Computed values

1. K2PdF5 (P4/mmm): r2SCAN+rVV10 largest atomic moment 0.41 μB, magnetisation 0.00 T, lead of parallel spins over the best other order -41 meV per magnetic atom
2. CrWO3 (R-3): r2SCAN+U largest atomic moment 2.41 μB, magnetisation 0.00 T, lead of parallel spins over the best other order -264 meV per magnetic atom
3. Co3B (tricobalt boride) (I-4): r²SCAN largest atomic moment 1.77 μB, magnetisation 1.43 T, size of the spin polarisation at Fermi level 61 %, lead of parallel spins over the best other order 80 meV per magnetic atom [expt.: Co3B (Fe3C type, Pnma): saturation moment per atom = 0.833 μB; Co3B (Pnma): ordered moment = 1.116 μB (for Co, saturation magnetization)]
4. NaLi4Sc6Cr3O6(CO3)10 (P-1): r²SCAN largest atomic moment 2.31 μB, magnetisation 0.00 T, lead of parallel spins over the best other order -168 meV per magnetic atom
5. Cr3Co27Pt10 (P-6m2): r²SCAN largest atomic moment 2.75 μB, magnetisation 1.21 T, size of the spin polarisation at Fermi level 34 %, lead of parallel spins over the best other order -43 meV per magnetic atom
6. MnRuO4 (I41md): r2SCANh largest atomic moment 2.55 μB, magnetisation 0.00 T
7. Y3Fe4Ni2Ge6 (I4/mmm): PBEsol largest atomic moment 1.03 μB, magnetisation 0.00 T, size of the spin polarisation at Fermi level 0.00 %, lead of parallel spins over the best other order -6 meV per magnetic atom
8. YCo2Zn10 (Fmmm): r²SCAN largest atomic moment 1.56 μB, magnetisation 0.18 T, size of the spin polarisation at Fermi level 10 %, lead of parallel spins over the best other order 11 meV per magnetic atom
9. Hf2AsO2 (I4/mmm): r²SCAN largest atomic moment 0.11 μB, magnetisation 0.00 T, size of the spin polarisation at Fermi level 0.00 %, lead of parallel spins over the best other order -10 meV per magnetic atom
10. VCoSb (F-43m): r²SCAN largest atomic moment 1.56 μB, magnetisation 0.24 T, size of the spin polarisation at Fermi level 100 % [expt.: saturation moment per atom = 0.06 μB (C1_b half-Heusler)]
11. CaFeC (P42/nnm): r²SCAN largest atomic moment 2.53 μB, magnetisation 0.00 T, size of the spin polarisation at Fermi level 0.00 %, lead of parallel spins over the best other order -247 meV per magnetic atom
12. BaFe6O10 (F23): r2SCAN+U largest atomic moment 3.70 μB, magnetisation 0.00 T, lead of parallel spins over the best other order -263 meV per magnetic atom
13. PdCrSbO6 (P42nm): r2SCAN+U largest atomic moment 2.38 μB, magnetisation 0.00 T, lead of parallel spins over the best other order -5 meV per magnetic atom
14. Ba3NiO4 (R-3): r2SCAN+U+rVV10 largest atomic moment 1.46 μB, magnetisation 0.00 T, lead of parallel spins over the best other order -1 meV per magnetic atom
15. MoBO3 (P6322): r²SCAN largest atomic moment 1.74 μB, magnetisation 0.00 T, lead of parallel spins over the best other order -28.5 meV per magnetic atom
16. Sc3InS (Pnma): r2SCAN+rVV10 (remark: the magnetic order is undecided) largest atomic moment 0.12 μB, magnetisation 0.08 T, size of the spin polarisation at Fermi level 13 %, lead of parallel spins over the best other order 1 meV per magnetic atom
17. Ca6FeRh3O12 (R32): r2SCAN+U largest atomic moment 3.94 μB, magnetisation 0.00 T, lead of parallel spins over the best other order -2 meV per magnetic atom
18. Bi12NiO20 (I23): HSE06 (remark: the magnetic order is undecided) largest atomic moment 2.07 μB, magnetisation 0.09 T, lead of parallel spins over the best other order -1 meV per magnetic atom
19. NiAsO4 (I41md): r2SCANh largest atomic moment 1.04 μB, magnetisation 0.21 T, lead of parallel spins over the best other order 37 meV per magnetic atom
20. CaNiMoO4(O2) (Pc): r2SCAN+U largest atomic moment 1.67 μB, magnetisation 0.00 T, lead of parallel spins over the best other order -16 meV per magnetic atom
21. NaCo2(SeO4)2(OH)·H2O (Cm): r2SCAN+U largest atomic moment 2.59 μB, magnetisation 0.00 T, lead of parallel spins over the best other order -3 meV per magnetic atom
22. V4CrRh (Cmmm): r²SCAN (remark: the magnetic order is undecided) largest atomic moment 1.29 μB, magnetisation 0.00 T, size of the spin polarisation at Fermi level 0.00 %
23. Fe6CoSi (R-3m): r²SCAN largest atomic moment 2.84 μB, magnetisation 2.16 T, size of the spin polarisation at Fermi level 20 %, lead of parallel spins over the best other order 157 meV per magnetic atom
24. Mn6Sn2C3 (P42/m): r²SCAN largest atomic moment 2.99 μB, magnetisation 1.23 T, size of the spin polarisation at Fermi level 33 %, lead of parallel spins over the best other order 45 meV per magnetic atom
25. MnS (manganese monosulfide) (P4/nmm): HSE06 largest atomic moment 4.24 μB, magnetisation 0.00 T, lead of parallel spins over the best other order -250.3 meV per magnetic atom [expt.: MnS (α, Fm-3m): ordered moment = 5 μB (for Mn, 4.2 K)]
26. CaGdTh(PO4)3 (P1): r²SCAN (remark: the magnetic order is undecided) largest atomic moment 6.89 μB, magnetisation 0.38 T, lead of parallel spins over the best other order 0.0 meV per magnetic atom
27. Ag4AuRu3(SO4)8 (P-1): r²SCAN (remark: the magnetic order is undecided) largest atomic moment 0.88 μB, magnetisation 0.09 T, lead of parallel spins over the best other order 0.0 meV per magnetic atom
28. FeBrCl (Cmc21): r2SCAN+U+rVV10 largest atomic moment 3.61 μB, magnetisation 0.00 T, lead of parallel spins over the best other order -1 meV per magnetic atom
29. TiTaMn4 (F-43m): r²SCAN largest atomic moment 2.23 μB, magnetisation 0.00 T, size of the spin polarisation at Fermi level 0.00 %
30. CuCd3O4 (Pm): r2SCAN+U (remark: the magnetic order is undecided) largest atomic moment 0.69 μB, magnetisation 0.10 T, lead of parallel spins over the best other order 0.0 meV per magnetic atom
31. HfRuTaO7 (P21/c): r2SCAN+rVV10 largest atomic moment 1.28 μB, magnetisation 0.00 T, lead of parallel spins over the best other order -113 meV per magnetic atom
32. Nb3Mn2Si3 (Cmcm): r²SCAN largest atomic moment 2.48 μB, magnetisation 0.00 T, size of the spin polarisation at Fermi level 0.00 %, lead of parallel spins over the best other order -14 meV per magnetic atom